With r2SCAN, we obtain for yttrium gallium carbide (Y₃GaC) (space group Pm-3m) a bulk modulus B0 of 84 GPa.

Calculations on barium silver indium oxide (Ba₂AgInO₄) (space group P4/mbm) with r2SCAN yield a bulk modulus B0 of 81 GPa.

Calculations on tantalum arsenide (Ta₅As₄) (space group I4/m) with r2SCAN yield a bulk modulus B0 of 138 GPa.

With r2SCAN+U, we obtain for Y₂CoS₂O₁₄Te₂ (space group P-1) a bulk modulus B0 of 48 GPa.

With r2SCAN+rVV10, we obtain for rubidium gadolinium cadmium selenide (RbGdCdSe₃) (space group Cmcm) a bulk modulus B0 of 27 GPa.

Calculations on Zr₃Tl₂OF₁₂ (space group R-3m) with r2SCAN yield a bulk modulus B0 of 68 GPa.

With r2SCAN+rVV10, we obtain for C2H5Cl (space group P21/c) a bulk modulus B0 of 9 GPa.

Experiment gives Ga2S3 (Cc) a bulk modulus of 47 GPa (powder, high-pressure X-ray diffraction). With r2SCAN, we obtain for monoclinic Ga₂S₃ a bulk modulus B0 of 38 GPa.

With r2SCAN, we obtain for intermetallic Sc₄Ir₂PdZn (space group R-3m) a bulk modulus B0 of 138 GPa.

With r2SCAN, we obtain for intermetallic Pt₃Cu₃In₂ (space group Pmmm) a bulk modulus B0 of 173 GPa.

With r2SCAN+rVV10, we obtain for Hg2CdZnSe4 (space group I-42m) a bulk modulus B0 of 57 GPa.

Calculations on intermetallic Ba₂RhCd (space group P2₁/m) with r2SCAN yield a bulk modulus B0 of 17 GPa.

Calculations on intermetallic La₄RuPt (space group C2/c) with r2SCAN yield a bulk modulus B0 of 28 GPa.

With r2SCAN, we obtain for intermetallic La₃Ru₂Pd (space group P4/mmm) a bulk modulus B0 of 87 GPa.

With r2SCAN, we obtain for Cd₄SSe₂Te (space group Cmmm) a bulk modulus B0 of 67 GPa.

With r2SCAN, we obtain for intermetallic PtZnBi (space group F-43m) a bulk modulus B0 of 105 GPa.

With r2SCAN, we obtain for BaCa₆O₁₇P₄ (space group R-3m) a bulk modulus B0 of 99 GPa.

With r2SCAN, we obtain for ordered V₃Ge₀.₅Si₀.₅ (space group Pm-3) a bulk modulus B0 of 201 GPa.

With r2SCAN, we obtain for intermetallic Hf₂Ni₆Pt (space group C2/m) a bulk modulus B0 of 212 GPa.

With r2SCAN+rVV10, we obtain for ordered MoTe₀.₅Se₁.₅ (space group P-6m2) a bulk modulus B0 of 48 GPa.

With r2SCAN, we obtain for strontium actinium technetium nitride (SrAcTcN₄) (space group P2₁/m) a bulk modulus B0 of 51 GPa.

With r2SCAN, we obtain for intermetallic BaSrCa₂In₄ (space group R-3m) a bulk modulus B0 of 32 GPa.

With r2SCAN, we obtain for magnesium rhodium germanide (MgRhGe) (space group P4/nmm) a bulk modulus B0 of 107 GPa.

Calculations on tantalum molybdenum carbide (TaMoC) (space group P3m1) with r2SCAN yield a bulk modulus B0 of 275 GPa.

Calculations on Zr4Ga3Ge (space group Pmm2) with r2SCAN yield a bulk modulus B0 of 126 GPa.

Calculations on yttrium cobalt silicide (YCoSi) (space group P6₃/mmc) with r2SCAN yield a bulk modulus B0 of 114 GPa.

Calculations on scandium rhodium oxide (Sc₃RhO) (space group Cmcm) with PBEsol yield a bulk modulus B0 of 125 GPa.

Calculations on La2CN2O2 (space group P-3m1) with SevenNet-0 (machine-learned potential) yield a bulk modulus B0 of 101 GPa.

Calculations on rhodium molybdenum oxide (Rh₂MoO₆) (space group P4₂/mnm) with r2SCAN yield a bulk modulus B0 of 252 GPa.

With r2SCAN, we obtain for Sc2BiAs (space group R-3m) a bulk modulus B0 of 77 GPa.

Calculations on Ba2CuAgAs2 (space group P-6m2) with r2SCAN+rVV10 yield a bulk modulus B0 of 56 GPa.

Calculations on intermetallic TiNiCo₂ (space group P4/mmm) with SevenNet-l3i5 (machine-learned potential) (remark: doubtful: it relaxed to a cell whose proportions differ from the given one's by over 8%) yield a bulk modulus B0 of 173 GPa.